compound & symmetry & case & observed & functional & result \\
\hline
CoCu2Ni & P3m1 & - & - & PET-OMat-S (machine-learned potential) & lowest zone-center optical phonon frequency (negative if imaginary) 82.31 cm-1 \\
Al$_2$NbTi & I4/mmm & - & - & PET-OMat-S (machine-learned potential) & lowest zone-center optical phonon frequency (negative if imaginary) 135.2 cm-1 \\
SnSi$_5$ & Imm2 & external pressure of 1.5 GPa & - & BLYP & lowest zone-center optical phonon frequency (negative if imaginary) 97.06 cm-1 \\
lithium indium telluride & R3m & - & - & MACE-MPA-0 (machine-learned potential) & lowest zone-center optical phonon frequency (negative if imaginary) 37.03 cm-1 \\
rock-salt scandium arsenide & Fm$\bar{3}$m & biaxial ε$_∥$ = -2.4%, (001) plane & unstrained ScAs (Fm-3m): resistivity 219 μΩ cm (powder, 300 K, four-lead) & PBEsol & lowest zone-center optical phonon frequency (negative if imaginary) 237.0 cm-1; phonon-limited in-plane resistivity ρ$_{ab}$ at 300 K 11.66 μΩ-cm; phonon contribution to the c-axis resistivity at 300 K 14.17 μΩ-cm; electron-phonon coupling strength λ 0.118; electronic mean free path ℓ at 300 K 29.23 nm \\
FeSc$_2$ & I4/mcm & - & - & PET-OMAD-S (machine-learned potential) & lowest zone-center optical phonon frequency (negative if imaginary) -84.58 cm-1 \\
NbZr$_2$CN$_2$ & P3m1 & - & - & PBEsol & lowest zone-center optical phonon frequency (negative if imaginary) 142.9 cm-1; phonon-limited in-plane resistivity ρ$_{ab}$ at 300 K 26.86 μΩ-cm; phonon contribution to the c-axis resistivity at 300 K 22.90 μΩ-cm; electron-phonon coupling strength λ 0.861; electronic mean free path ℓ at 300 K 4.082 nm \\
NbScSr$_2$O$_6$ & Amm2 & - & - & MACE-MPA-0 (machine-learned potential) & lowest zone-center optical phonon frequency (negative if imaginary) 53.14 cm-1 \\
AlAgRuTi & I$\bar{4}$m2 & - & - & PET-MAD-S 1.6 (machine-learned potential) & lowest zone-center optical phonon frequency (negative if imaginary) 137.1 cm-1 \\
TiAg2Al & P4mm & - & - & EAM (force field) & lowest zone-center optical phonon frequency (negative if imaginary) 80.57 cm-1 \\
AlInB$_2$N$_4$ & R3m & - & - & PET-MAD-S 1.6 (machine-learned potential) & lowest zone-center optical phonon frequency (negative if imaginary) 96.62 cm-1 \\
MoTaN$_2$ & P$\bar{6}$m2 & - & - & PET-OMat-S (machine-learned potential) & lowest zone-center optical phonon frequency (negative if imaginary) 149.9 cm-1 \\
TiSiC & I$\bar{4}$m2 & - & - & PBEsol & lowest zone-center optical phonon frequency (negative if imaginary) -179.8 cm-1 \\
zinc-blende BP & F-43m & -1.5% biaxial strain in the (111) plane & unstrained BP (F-43m): thermal conductivity 540 W/(m K); unstrained BP (cubic, F-43m): thermal conductivity 500 W/(m K) (298 K); unstrained BP (zincblende, F-43m): thermal conductivity 4.6 W/(cm K) & PBEsol & lowest zone-center optical phonon frequency (negative if imaginary) 822.5 cm-1; average lattice thermal conductivity at 300 K 586.9 W/m-K; lattice thermal conductivity κ$_⊥$ (normal to c) at 300 K 593.6 W/m-K; κ$_L$ along the c axis at 300 K 573.4 W/m-K; mean phonon thermal conductivity κ$_{ph}$ at 300 K, excluding phonon-isotope scattering 668.0 W/m-K \\
MgBaSe$_2$ & R$\bar{3}$m & external pressure of 4 GPa & - & MACE-MPA-0 (machine-learned potential) & lowest zone-center optical phonon frequency (negative if imaginary) 106.5 cm-1 \\
GaIn6P7 & R3m & - & - & PBEsol & lowest zone-center optical phonon frequency (negative if imaginary) 31.05 cm-1 \\